We ran PBEsol, harmonic on CoFeO₄ (space group Cmmm, orthorhombic) and found that its upper bound over lower bound of the lowest phononic bandgap from DFT-PBEsol (taken as 1 without a gap) is 1.13, its zero-point vibrational energy calculated with PBEsol is 83.2 meV per atom and its vibrational entropy at 298 K (PBEsol) is 78.6 J/(mol K). When CaCdN (space group P4/nmm) is calculated with PBEsol, harmonic, the upper bound over lower bound of the lowest phononic bandgap from DFT-PBEsol (taken as 1 without a gap) is 1.04, the zero-point vibrational energy calculated with PBEsol is 42.7 meV per atom and the vibrational entropy at 298 K (PBEsol) is 89.1 J/(mol K). When LaPtSb (space group P63mc) (element: Sb) is calculated with PBEsol, harmonic, the upper bound over lower bound of the lowest phononic bandgap from DFT-PBEsol (taken as 1 without a gap) is 1.18, the zero-point vibrational energy calculated with PBEsol is 19.5 meV per atom, the vibrational entropy at 298 K (PBEsol) is 136.2 J/(mol K), the PBEsol antimony phonon band center is 135 cm-1, the Sb-sublattice mean force constant with the PBEsol functional is 154 N/m and the DFT-PBEsol per-axis ⟨u²⟩^(1/2) of Sb at T = 0 K is 0.0374 angstrom. We ran PBEsol, harmonic on CsLiThTe3 (space group Cmcm) (element: Cs) and found that its upper bound over lower bound of the lowest phononic bandgap from DFT-PBEsol (taken as 1 without a gap) is 1.73, its zero-point vibrational energy calculated with PBEsol is 22.1 meV per atom, its vibrational entropy at 298 K (PBEsol) is 276.6 J/(mol K), its PBEsol cesium phonon band center is 50 cm-1, its Cs-sublattice mean force constant with the PBEsol functional is 21 N/m and its DFT-PBEsol per-axis ⟨u²⟩^(1/2) of Cs at T = 0 K is 0.0528 angstrom. When NiAs-type TiAs (at: M) is calculated with PBEsol, harmonic, the upper bound over lower bound of the lowest phononic bandgap from DFT-PBEsol (taken as 1 without a gap) is 1, the zero-point vibrational energy calculated with PBEsol is 37.5 meV per atom, the vibrational entropy at 298 K (PBEsol) is 56.4 J/(mol K), the PBEsol harmonic phonon heat capacity C_V at 298 K is 45.8 J/(mol K) and the lowest phonon frequency at the M point (PBEsol, negative values denote imaginary modes) is 79 cm-1. We ran PBEsol, harmonic on LuCuSn (space group P6₃mc, hexagonal) and found that its upper bound over lower bound of the lowest phononic bandgap from DFT-PBEsol (taken as 1 without a gap) is 1.05, its zero-point vibrational energy calculated with PBEsol is 23.7 meV per atom and its vibrational entropy at 298 K (PBEsol) is 117.6 J/(mol K). We ran PBEsol, harmonic on Li₃YSb₂ (space group P-3m1, trigonal) (element: Sb) and found that its upper bound over lower bound of the lowest phononic bandgap from DFT-PBEsol (taken as 1 without a gap) is 1.2, its zero-point vibrational energy calculated with PBEsol is 39.2 meV per atom, its vibrational entropy at 298 K (PBEsol) is 183.0 J/(mol K), its PBEsol antimony phonon band center is 105 cm-1, its Sb-sublattice mean force constant with the PBEsol functional is 94 N/m and its DFT-PBEsol per-axis ⟨u²⟩^(1/2) of Sb at T = 0 K is 0.039 angstrom. We ran PBEsol, harmonic on K2Pd3Se4 (space group Fmmm) and found that its upper bound over lower bound of the lowest phononic bandgap from DFT-PBEsol (taken as 1 without a gap) is 1.2, its zero-point vibrational energy calculated with PBEsol is 24.4 meV per atom and its vibrational entropy at 298 K (PBEsol) is 371.7 J/(mol K). When half-Heusler NbIrGe (element: Ge) is calculated with PBEsol, harmonic, the upper bound over lower bound of the lowest phononic bandgap from DFT-PBEsol (taken as 1 without a gap) is 1.05, the zero-point vibrational energy calculated with PBEsol is 34.1 meV per atom, the vibrational entropy at 298 K (PBEsol) is 91.2 J/(mol K), the PBEsol germanium phonon band center is 189 cm-1, the Ge-sublattice mean force constant with the PBEsol functional is 162 N/m and the DFT-PBEsol per-axis ⟨u²⟩^(1/2) of Ge at T = 0 K is 0.0367 angstrom. We ran PBEsol, harmonic on Tl₂Ba₂O₃ (space group I2₁3, cubic) and found that its upper bound over lower bound of the lowest phononic bandgap from DFT-PBEsol (taken as 1 without a gap) is 1, its zero-point vibrational energy calculated with PBEsol is 29.6 meV per atom and its vibrational entropy at 298 K (PBEsol) is 265.3 J/(mol K). When BaHoNi₂O₆ (space group R3, rhombohedral) is calculated with PBEsol, harmonic, the upper bound over lower bound of the lowest phononic bandgap from DFT-PBEsol (taken as 1 without a gap) is 1.2, the zero-point vibrational energy calculated with PBEsol is 54.6 meV per atom and the vibrational entropy at 298 K (PBEsol) is 222 J/(mol K). We ran PBEsol, harmonic on O2-LiCoO₂ (space group P6₃mc, hexagonal) (element: Li) and found that its upper bound over lower bound of the lowest phononic bandgap from DFT-PBEsol (taken as 1 without a gap) is 1, its zero-point vibrational energy calculated with PBEsol is 76.8 meV per atom, its vibrational entropy at 298 K (PBEsol) is 54.0 J/(mol K), its PBEsol harmonic phonon heat capacity C_V at 298 K is 71.6 J/(mol K), its PBEsol lithium phonon band center is 345 cm-1 and its DFT-PBEsol per-axis ⟨u²⟩^(1/2) of Li at T = 298 K is 0.115 angstrom. Measurements on LiCoO2 (R-3m) find a standard entropy of 52.44 J/(mol K) (298.15 K, adiabatic calorimetry) and a heat capacity of 71.56 J/(mol K) (298.15 K, adiabatic calorimetry). When Ni₃MnO₆ (space group R3, rhombohedral) is calculated with PBEsol, harmonic, the upper bound over lower bound of the lowest phononic bandgap from DFT-PBEsol (taken as 1 without a gap) is 1.02, the zero-point vibrational energy calculated with PBEsol is 72.8 meV per atom, the vibrational entropy at 298 K (PBEsol) is 151 J/(mol K) and the PBEsol harmonic phonon heat capacity C_V at 298 K is 184 J/(mol K). We ran PBEsol, harmonic on LiVO₃ (space group Cmce, orthorhombic) and found that its upper bound over lower bound of the lowest phononic bandgap from DFT-PBEsol (taken as 1 without a gap) is 1.04, its zero-point vibrational energy calculated with PBEsol is 75.1 meV per atom and its vibrational entropy at 298 K (PBEsol) is 93.5 J/(mol K). When Ti₃Mo₃Sn₂B (space group P-62m, hexagonal) (element: Sn) is calculated with PBEsol, harmonic, the upper bound over lower bound of the lowest phononic bandgap from DFT-PBEsol (taken as 1 without a gap) is 1.85, the zero-point vibrational energy calculated with PBEsol is 43.2 meV per atom, the vibrational entropy at 298 K (PBEsol) is 241.2 J/(mol K), the PBEsol tin phonon band center is 144 cm-1, the Sn-sublattice mean force constant with the PBEsol functional is 165 N/m and the DFT-PBEsol per-axis ⟨u²⟩^(1/2) of Sn at T = 0 K is 0.0335 angstrom. When BaCo₂Al₉ (space group P6/mmm, hexagonal) (element: Al) is calculated with PBEsol, harmonic, the upper bound over lower bound of the lowest phononic bandgap from DFT-PBEsol (taken as 1 without a gap) is 1.31, the zero-point vibrational energy calculated with PBEsol is 44.6 meV per atom, the vibrational entropy at 298 K (PBEsol) is 306 J/(mol K), the PBEsol aluminum phonon band center is 259 cm-1, the Al-sublattice mean force constant with the PBEsol functional is 120 N/m and the DFT-PBEsol per-axis ⟨u²⟩^(1/2) of Al at T = 0 K is 0.0529 angstrom.